At the r2SCAN+U level, delafossite CuFeO₂ (space group R3̄m) shows a magnetisation of 0.00 T and a lead of parallel spins over the best other order of -10 meV per magnetic atom. Experimentally, it has a saturation moment per atom of 1.25 μB (delafossite, rhombohedral, powder, in a saturating field, 8 K, pulsed-field magnetization). At the DFT-r2SCAN level, La₂U₂S₉ (space group Pmma) shows a magnetisation of 0.14 T. According to DFT-r2SCAN, Rb2Cr3As3 (space group Amm2) has a magnetisation of 0.15 T and a spin polarisation at Fermi level of -15 %. According to r2SCAN+U, Cu6MnO8 (space group Fm-3m) has a magnetisation of 0.14 T and a spin polarisation at Fermi level of -5 %. According to DFT-r2SCAN, Ti₃MnIr₄ (space group P4/mmm) has a magnetisation of 0.59 T and a spin polarisation at Fermi level of 22 %. At the DFT-r2SCAN level, Sr₂La₆Cu₃IrO₁₆ (space group C2/m) shows a magnetisation of 0.061 T. According to r2SCAN+rVV10, MnAuTe₄ (space group P2/m) has a magnetisation of 0.28 T and a spin polarisation at Fermi level of 81 %. At the r2SCAN+rVV10 level, Rb₃Y₂TiTe₆ (space group C2/m) shows a magnetisation of 0.028 T. According to DFT-r2SCAN, Ni5PdPt6 (space group Cmmm) has a magnetisation of 0.51 T and a spin polarisation at Fermi level of -57 %. At the DFT-r2SCAN level, Mn2Au6Ga (space group P42/mnm) shows a magnetisation of 0.68 T and a spin polarisation at Fermi level of -25 %. According to r2SCAN+U, LiBa₄Np₃O₁₂ (space group R3̄) has a magnetisation of 0.21 T. According to DFT-r2SCAN, LiEuBS₃ (space group Pnma) has a magnetisation of 0.70 T.